Computed values

When erbium oxide fluoride (R-3m) is calculated with r²SCAN, the Er-projected mean phonon frequency is 144 cm⁻¹, the O-projected mean phonon frequency is 452 cm⁻¹ and the F-projected mean phonon frequency is 295 cm⁻¹.

When LuO<sub>2</sub> (Immm) is calculated with HSE06+BSE (remark: doubtful), the ground-state direct-exciton binding energy is 2.138 eV and the n at 589 nm including e–h interaction is 2.016.

When Y3BiO7 (Cmcm) is calculated with r²SCAN, the second-order elastic constant C<sub>11</sub> is 251 GPa, the second-order elastic constant C<sub>12</sub> is 91.1 GPa, the second-order elastic constant C<sub>13</sub> is 109 GPa, the second-order elastic constant C<sub>22</sub> is 280 GPa, the second-order elastic constant C<sub>23</sub> is 107 GPa and the second-order elastic constant C<sub>33</sub> is 271 GPa.

Experiment gives unstrained Cu3PSe4 (Pmn21) a band gap of 1.35 eV (optical band gap). When enargite-type copper selenophosphate ([100] axis strained uniaxially by +2%) is calculated with evGW0@r2SCAN (remark: doubtful: the result may owe much to the strain of another method's geometry), the calculated electronic band gap is 0.65 eV.

We ran r2SCAN+rVV10 with HSE06 band edges on S-site F (F<sub>S</sub>) in I-copper tungsten sulfide and found that its photoluminescence linewidth at room temperature for recombination of a valence-band hole with the defect in charge state 0 is 0.28 eV.

We ran r2SCAN+SOC on Sr2YAgSe4 (P2/m) and found that its V/N is 27.3 Å³/atom.

We ran HSE06 + SOC on holes in Pd2P2O7 (C2/c) (remark: The holes are so heavy that they may hop rather than move in bands, which the calculation assumes) and found that its 300 K Seebeck coefficient when doped to 1e+18 carriers per cubic centimeter is 785 μV K⁻¹, its 300 K Seebeck coefficient when doped to 1e+19 carriers per cubic centimeter is 586 μV K⁻¹, its 300 K Seebeck coefficient when doped to 1e+20 carriers per cubic centimeter is 388 μV K⁻¹ and its 300 K Seebeck coefficient when doped to 1e+21 carriers per cubic centimeter is 188 μV K⁻¹.

When C<sub>5</sub>H<sub>6</sub>AgNO<sub>3</sub> (P2<sub>1</sub>) is calculated with r2SCAN+rVV10, the N–H nearest-neighbor distance is 1.02 angstrom, the C–H nearest-neighbor distance is 1.09 angstrom, the C–O nearest-neighbor distance is 1.24 angstrom and the Ag–O nearest-neighbor distance is 2.18 angstrom.

When La<sub>3</sub>NSe<sub>3</sub> (C2/m) is calculated with r2SCAN+rVV10, the La–N nearest-neighbor distance is 2.27 angstrom and the La–Se nearest-neighbor distance is 2.90 angstrom.

We ran CHGNet 0.3.0 (machine-learned potential) on indium monophosphide (+2% (110) biaxial strain, out-of-plane dimension fixed) and found that its frequency of the lowest Γ-point optical mode (negative values denote imaginary frequencies) is 189.8 cm⁻¹.

We ran r2SCAN+rVV10 on the Mössbauer signal from 121Sb nuclei in Ba<sub>8</sub>Sb<sub>4</sub>OF<sub>2</sub> (I4/mmm) and found that its mean isomer shift δ with respect to InSb is 1.32 mm/s.

We ran r²SCAN on Ba<sub>3</sub>Lu<sub>2</sub>O<sub>5</sub>Te (P4/mmm) and found that its Lu–O nearest-neighbor distance is 2.07 angstrom, its Ba–O nearest-neighbor distance is 2.72 angstrom and its Ba–Te nearest-neighbor distance is 3.64 angstrom.